B4P3N in Cm was studied in PET-OMAD-S (machine-learned potential), where its longitudinal acoustic velocity (polycrystalline average) equals 11.13 km/s, its polycrystalline shear wave velocity equals 6.853 km/s and its Debye temperature from elastic constants equals 1041 K.
Within DFT (PBEsol), antiperovskite Sr3NSb (biaxial ε∥ = +2.4%, (111) plane) is found to have a longitudinal acoustic velocity (polycrystalline average) of 4.457 km/s, a polycrystalline shear wave velocity of 2.839 km/s and a Debye temperature from elastic constants of 306.0 K.
Within PET-OMAD-S (machine-learned potential), TiNiSb in F-43m is found to have a longitudinal acoustic velocity (polycrystalline average) of 4.990 km/s, a polycrystalline shear wave velocity of 2.450 km/s and a Debye temperature from elastic constants of 319.4 K.
antifluorite magnesium germanide (at 4.5 GPa) was studied in DFT (PBE), where its longitudinal acoustic velocity (polycrystalline average) equals 6.363 km/s, its polycrystalline shear wave velocity equals 3.840 km/s and its Debye temperature from elastic constants equals 462.8 K. When Mg2Ge (Fm-3m) at ambient pressure is measured, the Debye temperature is 492 K (from elastic constants measured by sound velocities at 80-300 K).
CuPt-ordered Ga0.5Al0.5As was studied in DFT (PBEsol), where its longitudinal acoustic velocity (polycrystalline average) equals 5.295 km/s, its polycrystalline shear wave velocity equals 3.028 km/s and its Debye temperature from elastic constants equals 353.2 K.
zinc-blende aluminum antimonide was studied in DFT (PBEsol), where its longitudinal acoustic velocity (polycrystalline average) equals 4.684 km/s, its polycrystalline shear wave velocity equals 2.628 km/s and its Debye temperature from elastic constants equals 283.0 K. As measured, it has a longitudinal speed of sound of 4.85 km/s (298 K), a transverse speed of sound of 2.84 km/s and a Debye temperature of 292 K.
Within DFT (PBEsol), zinc-blende ZnS in F-43m (shear strain of +2.25% between the [001] and [110] directions) is found to have a longitudinal acoustic velocity (polycrystalline average) of 5.459 km/s, a polycrystalline shear wave velocity of 2.859 km/s and a Debye temperature from elastic constants of 355.8 K. Experimentally, unstrained ZnS (F-43m) has a transverse speed of sound of 2.776 km/s (295 K, Voigt-Reuss-Hill average of measured elastic constants). Experimentally, unstrained ZnS (cubic, F-43m) has a Debye temperature of 315 K (300 K). Experimentally, unstrained ZnS (sphalerite, F-43m) has a longitudinal speed of sound of 5.31 km/s (mean value for mineral).
B4SbP3 in P-43m was studied in PET-OMAD-S (machine-learned potential), where its longitudinal acoustic velocity (polycrystalline average) equals 8.299 km/s, its polycrystalline shear wave velocity equals 5.121 km/s and its Debye temperature from elastic constants equals 716.8 K.
cubic zinc telluride (at 4.5 GPa) was studied in PET-OMAD-S (machine-learned potential), where its longitudinal acoustic velocity (polycrystalline average) equals 4.038 km/s, its polycrystalline shear wave velocity equals 1.925 km/s and its Debye temperature from elastic constants equals 217.7 K. Experimentally, ZnTe (F-43m) at ambient pressure has a longitudinal speed of sound of 3.8 km/s (298 K). Experimentally, ZnTe (sphalerite, F-43m) at ambient pressure has a Debye temperature of 226 K (0 K).
B1 calcium sulfide was studied in MACE-MPA-0+D3(BJ) (machine-learned potential), where its longitudinal acoustic velocity (polycrystalline average) equals 6.571 km/s, its polycrystalline shear wave velocity equals 3.929 km/s and its Debye temperature from elastic constants equals 458.6 K.
Within PET-OMAD-S (machine-learned potential), rock-salt hafnium carbide (at 8 GPa) is found to have a longitudinal acoustic velocity (polycrystalline average) of 6.105 km/s, a polycrystalline shear wave velocity of 3.604 km/s and a Debye temperature from elastic constants of 521.5 K. When HfC (Fm-3m) at ambient pressure is measured, the Debye temperature is 549 K (calorimetric, per gram-atom of alloy, low-temperature heat capacity).
Within DFT (PBEsol), wurtzite aluminum nitride (-1.5% strain applied along the [11-20] axis) is found to have a longitudinal acoustic velocity (polycrystalline average) of 10.60 km/s, a polycrystalline shear wave velocity of 6.049 km/s and a Debye temperature from elastic constants of 916.9 K. When unstrained AlN (P63mc) is measured, the longitudinal speed of sound is 10.45 km/s (ceramic, sintered, 4-6 um grains, 1-2% voids) and the Debye temperature is 1150 K (298 K). When unstrained AlN (wurtzite, P63mc) is measured, the transverse speed of sound is 6333 m/s.